Calculated properties

With r²SCAN, we obtain for cubic Mg₂₃La₆ (Fm3̄m) an electronic DOS at the Fermi energy of 0.74 per eV per atom.
Calculations on rhombohedral Hg₅Se₄Te (R3m) (biaxial ε∥ = -1.5%, (0001) plane) with r2SCANh yield a calculated VBM–CBM gap of 0.00 eV.
With HSE, we obtain for orthorhombic platinum diselenide (PtSe₂) (Cmcm) a calculated band gap in the presence of spin-orbit coupling of 0.00 eV. When PtSe2 (1T, P-3m1) is measured, the band gap is 0.62 eV (film, bilayer, scanning tunneling spectroscopy).
With r2SCAN+rVV10, we obtain for 2H-molybdenum diselenide (P6₃/mmc) an average Bader volume per Mo atom of 13.8 Å3 and an average Bader volume per Se atom of 24.1 Å3.
With r²SCAN, we obtain for cubic NbAg₃S₄ (P4̄3m) an electron band mass of 1.37 m_e.
With MACE-MPA-0 (machine-learned potential), we obtain for Ta6MoW4Cu (Imm2) (remark: without LO-TO splitting) a highest Γ-point phonon frequency of 214 cm^-1.
With HSE, we obtain for the (314̄2) surface plane of rhombohedral Sr₆ScGaB₆O₁₈ (R3̄) (SrO (out of Sr₂B₃O₄) termination above a half layer of O, a half layer of O, SrB₃O₃ (out of Sr₂B₃O₄) and SrO, from the bulk band edges) a surface ionization energy of 6.74 eV.
Calculations on rhombohedral Co₆Ru (R3̄) with r²SCAN yield an E_f of 0.05 eV per atom.
With r²SCAN, we obtain for orthorhombic Zn₃CaBa₂ (Cmmm) a 5d-projected local density of states at the Fermi level per eV per barium atom of 0.96, a 3d-projected local density of states at the Fermi level per eV per calcium atom of 0.60 and a 3d-projected local density of states at the Fermi level per eV per zinc atom of 0.005.
Calculations on Ba3SrSi8 (P-4m2) with r²SCAN yield a total magnetic moment per atom of 0.00 μB/atom.
Calculations on orthorhombic C₈H₇BF₃K (Pca2₁) with r2SCAN+rVV10 yield a H 1s orbital occupancy per atom of 0.7, a hydrogen 1s band centre (filled states only, valence band top at zero) of -5.30 eV, a F 2p orbital occupancy per atom of 5.5 and a fluorine 2p band centre (filled states only, valence band top at zero) of -4.97 eV.
With r²SCAN, we obtain for SrPdNpO6 (P-31c) an average net Bader charge per Sr atom of 1.70 e, an average net Bader charge per Pd atom of 1.49 e, an average net Bader charge per Np atom of 2.78 e and an average net Bader charge per O atom of -0.99 e.
With r²SCAN, we obtain for monoclinic Pt₅Ba₇ (C2/m) a shear modulus of 13 GPa and a Young's modulus of 33 GPa.
Calculations on orthorhombic RhCoCr₂ (Pmmm) with r2SCAN + spin-orbit coupling yield an orbital magnetic moment of cobalt with spins along the b axis of 0.072 μB and an orbital magnetic moment of rhodium with spins along the b axis of 0.018 μB.
With PET-OMat-S (machine-learned potential), we obtain for hexagonal plutonium trichloride (PuCl₃) (P6₃/m) (biaxial ε∥ = +4.5%, (0001) plane) a volume per atom of 26.9 A^3/atom. Measurements on unstrained PuCl3 (P63/m) find a volume of 24.99 Å³/atom (diffraction).
With r²SCAN, we obtain for trigonal Ga₂Pd₂ScY (P3̄m1) an optical absorption per unit volume of a small spherical particle in water between 400 and 700 nm of 23 μm²/μm³ and an optical absorption per unit volume of a small spherical particle in water between 700 and 1350 nm of 6.8 μm²/μm³.
With r²SCAN, we obtain for hexagonal CuNd₃SiS₇ (P6₃) (300 K) a cubic force at classical thermal amplitudes (% of harmonic) of 17, a percent 4-phonon contribution to τ⁻¹ of heat-carrying phonons of 4 and a percentage of lattice thermal conductivity from wave-like tunnelling of 6.
Calculations on n-type carriers in monoclinic PdHg₂Rb₂Br₈ (C2/m) with r2SCAN + spin-orbit coupling yield a (PF/τ)_max (300 K) of 14 ×10¹⁰ W/(m K² s), a (PF/τ)_max (600 K) of 19 ×10¹⁰ W/(m K² s) and a (PF/τ)_max (900 K) of 21 ×10¹⁰ W/(m K² s).
Calculations on the 119Sn Mössbauer parameters of tetragonal SnZn₂Ag₉ (P4/mmm) with r²SCAN yield a Sn IS vs. CaSnO₃ or SnO₂ of 2.05 mm/s, a quadrupole splitting ΔEQ of Sn of -0.10 mm/s, a zz component of the Sn electric-field-gradient tensor in its principal axis system of 1.19 ×10²¹ V/m² and an asymmetry parameter of the electric field gradient at Sn of 0.00.
Calculations on Pt on the Ir site (Pt_Ir) in tetragonal ZnNiIrTa (I4̄m2) (site fraction 1/8) with r2SCAN+rVV10 yield a density of electronic states g(E) within roughly 0.4 eV on either side of the Fermi level of 0.569 states/eV per atom.
Calculations on monoclinic C₃H₁₂Ag₂Br₂N₆S₃ (P2/c) with r2SCAN+rVV10 shifted to the HSE06 gap yield a threshold energy for direct absorption of 1 per micrometer of 4.07 eV, a calculated blueshift of the absorption onset from the bandgap of 0.08 eV, a threshold energy for direct absorption of 10 per micrometer of 4.54 eV, an α at 589 nm (direct transitions only) of 0.00 per μm and a photovoltaic efficiency limit of a 0.5 μm film from direct optical transitions of 0.0 %.
With r²SCAN, we obtain for rhombohedral Hf₂BSe (R3̄m) a volume per atom of 17.0 A^3/atom.
Calculations on Zr7O8N4 (P1) with HSE yield an E_f of -2.89 eV per atom.
With HSE, we obtain for orthorhombic TiCs₃F₈ (Cmcm) a largest sphere-integrated F moment magnitude of 0.48 μB.